Calculated properties

crystal & space group & theory & result & expt. \\
\hline
ZrRuIrGa & F-43m & GW (G0W0@HSE06) & quasiparticle residue at the top of the valence band 0.77; quasiparticle weight at the conduction band minimum 0.73 & - \\
tetragonal BaSr3Ti4O12 & I4mm, #107 & GW (G0W0@r2SCAN) & quasiparticle residue at the top of the valence band 0.74; quasiparticle weight at the conduction band minimum 0.75; theoretical band gap including spin-orbit coupling 3.62 eV & Ba0.25Sr0.75TiO3 (alloy, Pm-3m): band gap = 3.4 eV (film, UV-vis spectrophotometry) \\
monoclinic Y5Ir2O12 & C2/m, #12 & GW (G0W0@r2SCAN+U) & quasiparticle residue at the top of the valence band 0.70; quasiparticle weight at the conduction band minimum 0.71 & - \\
monoclinic AgAl(SeO4)2 & C2/m, #12 & GW (G0W0@r2SCAN) & quasiparticle residue at the top of the valence band 0.79; quasiparticle weight at the conduction band minimum 0.84 & - \\